Al$_8$RuFe$_3$ [Immm] by r2SCAN meta-GGA → direction-averaged CLTE at 300 K 8.123 ×10⁻⁶ K⁻¹, Grüneisen parameter at 300 K 1.511, C$_p$(300 K) 254.5 J/(mol K), S at 298.15 K 238.2 J/(mol K)
Cr$_3$V [Fm-3m] by PET-OMAD-S (machine-learned potential) → direction-averaged CLTE at 300 K 8.140 ×10⁻⁶ K⁻¹, Grüneisen parameter at 300 K 1.745, C$_p$(300 K) 89.72 J/(mol K), S at 298.15 K 92.24 J/(mol K)
Se [C2] by DFT (PBEsol) → direction-averaged CLTE at 300 K 25.36 ×10⁻⁶ K⁻¹, C$_p$(300 K) 24.63 J/(mol K), S at 298.15 K 40.67 J/(mol K); vs observed: Se (black): standard entropy 42.44 J/(mol K) (298 K); Se (hexagonal, P3121): linear thermal expansion coefficient 37.8 10⁻⁶/K (293 K), heat capacity 25.3 J/(mol K) (293 K)
SnPt$_4$Ti$_4$Si$_3$ [P-43m] by PET-OMAD-S (machine-learned potential) → direction-averaged CLTE at 300 K 6.834 ×10⁻⁶ K⁻¹, Grüneisen parameter at 300 K 1.550, C$_p$(300 K) 273.4 J/(mol K), S at 298.15 K 339.8 J/(mol K)
Mg$_3$Sr$_5$Ge$_4$ [P-43m] by PET-OMAD-S (machine-learned potential) → direction-averaged CLTE at 300 K 20.00 ×10⁻⁶ K⁻¹, Grüneisen parameter at 300 K 1.516, C$_p$(300 K) 297.7 J/(mol K), S at 298.15 K 487.8 J/(mol K)
antifluorite Na$_2$Se by DFT (PBEsol) → direction-averaged CLTE at 300 K 26.11 ×10⁻⁶ K⁻¹, Grüneisen parameter at 300 K 1.314, C$_p$(300 K) 74.04 J/(mol K), S at 298.15 K 110.70 J/(mol K)
CuAu-ordered GaAlN$_2$ by r2SCAN meta-GGA → direction-averaged CLTE at 300 K 3.231 ×10⁻⁶ K⁻¹, Grüneisen parameter at 300 K 0.807, C$_p$(300 K) 64.84 J/(mol K), S at 298.15 K 51.20 J/(mol K)
fluorite-type SrCl2 [Fm-3m] by r2SCAN meta-GGA → direction-averaged CLTE at 300 K 21.98 ×10⁻⁶ K⁻¹, Grüneisen parameter at 300 K 1.796, C$_p$(300 K) 74.52 J/(mol K), S at 298.15 K 113.58 J/(mol K); vs observed: linear thermal expansion coefficient 24.2 10⁻⁶/K (300 K, smoothed values, cast specimen, fused quartz push-rod dilatometry), heat capacity 79.19 J/(mol K) (298 K), standard entropy 114.9 J/(mol K) (298 K)
rocksalt TiN by DFT-LDA → direction-averaged CLTE at 300 K 6.182 ×10⁻⁶ K⁻¹, Grüneisen parameter at 300 K 1.795, C$_p$(300 K) 36.70 J/(mol K), S at 298.15 K 28.74 J/(mol K); vs observed: linear thermal expansion coefficient 9.4 10⁻⁶/K (mean coefficient), heat capacity 37.1 J/(mol K) (298 K), standard entropy 7.24 cal/(mol K) (S(298.15 K) - S(0 K))
CrB-type SrSi [Cmcm] by DFT (PBEsol) → direction-averaged CLTE at 300 K 13.19 ×10⁻⁶ K⁻¹, Grüneisen parameter at 300 K 1.274, C$_p$(300 K) 48.04 J/(mol K), S at 298.15 K 67.28 J/(mol K)
RuNb$_3$ [Pm-3n] by DFT (PBEsol) → direction-averaged CLTE at 300 K 5.523 ×10⁻⁶ K⁻¹, Grüneisen parameter at 300 K 1.557, C$_p$(300 K) 96.80 J/(mol K), S at 298.15 K 127.20 J/(mol K)
A15 Mo$_3$Ge by r2SCAN meta-GGA → direction-averaged CLTE at 300 K 6.393 ×10⁻⁶ K⁻¹, Grüneisen parameter at 300 K 1.881, C$_p$(300 K) 94.64 J/(mol K), S at 298.15 K 114.32 J/(mol K)
Nb6RuIr [Pm-3] by r2SCAN meta-GGA → direction-averaged CLTE at 300 K 5.365 ×10⁻⁶ K⁻¹, Grüneisen parameter at 300 K 1.580, C$_p$(300 K) 192.80 J/(mol K), S at 298.15 K 256.80 J/(mol K)
CuYOTe [P4/nmm] by r2SCAN meta-GGA → direction-averaged CLTE at 300 K 15.48 ×10⁻⁶ K⁻¹, Grüneisen parameter at 300 K 1.851, C$_p$(300 K) 92.68 J/(mol K), S at 298.15 K 137.20 J/(mol K)
CuAu-ordered CuGaS2 [P-4m2] by r2SCAN meta-GGA → direction-averaged CLTE at 300 K 8.646 ×10⁻⁶ K⁻¹, Grüneisen parameter at 300 K 1.113, C$_p$(300 K) 90.36 J/(mol K), S at 298.15 K 117.12 J/(mol K); vs observed: CuGaS2 (I-42d): heat capacity 89.2 J/(mol K) (single crystal); CuGaS2 (chalcopyrite, I-42d): linear thermal expansion coefficient 8 10⁻⁶/K (295 K, X-ray diffraction)
fluorite-type In$_2$Au by DFT (PBEsol) → direction-averaged CLTE at 300 K 18.33 ×10⁻⁶ K⁻¹, Grüneisen parameter at 300 K 2.144, C$_p$(300 K) 76.74 J/(mol K), S at 298.15 K 140.19 J/(mol K)
Cs$_2$SiH$_6$ [Fm-3m] by r2SCAN meta-GGA (remark: doubtful) → direction-averaged CLTE at 300 K 32.61 ×10⁻⁶ K⁻¹, Grüneisen parameter at 300 K 1.548, C$_p$(300 K) 109.89 J/(mol K), S at 298.15 K 157.68 J/(mol K)
Sr$_2$BrCl$_3$ [P-4m2] by r2SCAN meta-GGA → direction-averaged CLTE at 300 K 23.48 ×10⁻⁶ K⁻¹, Grüneisen parameter at 300 K 1.883, C$_p$(300 K) 150.66 J/(mol K), S at 298.15 K 242.94 J/(mol K)
Pb$_4$SeS$_3$ [Pm-3m] by PET-OMAD-S (machine-learned potential) → direction-averaged CLTE at 300 K 26.20 ×10⁻⁶ K⁻¹, Grüneisen parameter at 300 K 2.721, C$_p$(300 K) 207.28 J/(mol K), S at 298.15 K 385.36 J/(mol K)
RhCoSi$_4$ [P4/mmm] by r2SCAN meta-GGA → direction-averaged CLTE at 300 K 8.446 ×10⁻⁶ K⁻¹, Grüneisen parameter at 300 K 1.836, C$_p$(300 K) 131.04 J/(mol K), S at 298.15 K 134.58 J/(mol K)
L12 Al$_3$Sc by PET-OMAD-S (machine-learned potential) → direction-averaged CLTE at 300 K 14.85 ×10⁻⁶ K⁻¹, Grüneisen parameter at 300 K 1.679, C$_p$(300 K) 91.28 J/(mol K), S at 298.15 K 95.68 J/(mol K); vs observed: linear thermal expansion coefficient 16 10⁻⁶/K (polycrystal, 298 to 1173 K, push-rod dilatometry)
Os [P63/mmc] by r2SCAN meta-GGA → direction-averaged CLTE at 300 K 4.819 ×10⁻⁶ K⁻¹, Grüneisen parameter at 300 K 2.224, C$_p$(300 K) 24.25 J/(mol K), S at 298.15 K 32.10 J/(mol K); vs observed: linear thermal expansion coefficient 5 10⁻⁶/K (hexagonal, 298 K), Grüneisen parameter 2 (close-packed), heat capacity 5.95 cal/(mol K) (hcp), standard entropy 32.6 J/(mol K) (298.15 K)
Al$_2$ZrB$_6$ [R-3m] by PET-OMAD-S (machine-learned potential) → direction-averaged CLTE at 300 K 7.358 ×10⁻⁶ K⁻¹, Grüneisen parameter at 300 K 1.491, C$_p$(300 K) 144.36 J/(mol K), S at 298.15 K 111.42 J/(mol K)
B3 ZnO by DFT (PBEsol) → direction-averaged CLTE at 300 K 3.121 ×10⁻⁶ K⁻¹, Grüneisen parameter at 300 K 0.488, C$_p$(300 K) 40.18 J/(mol K), S at 298.15 K 45.28 J/(mol K); vs observed: ZnO (P63mc): linear thermal expansion coefficient 3 10⁻⁶/K (ceramic, 298 K, 0.5% porosity), Grüneisen parameter 0.64 (298 K), standard entropy 43.64 J/(mol K) (single crystal, 298.15 K, calorimetry); ZnO (hexagonal, P63mc): heat capacity 40.2 J/(mol K) (single crystal)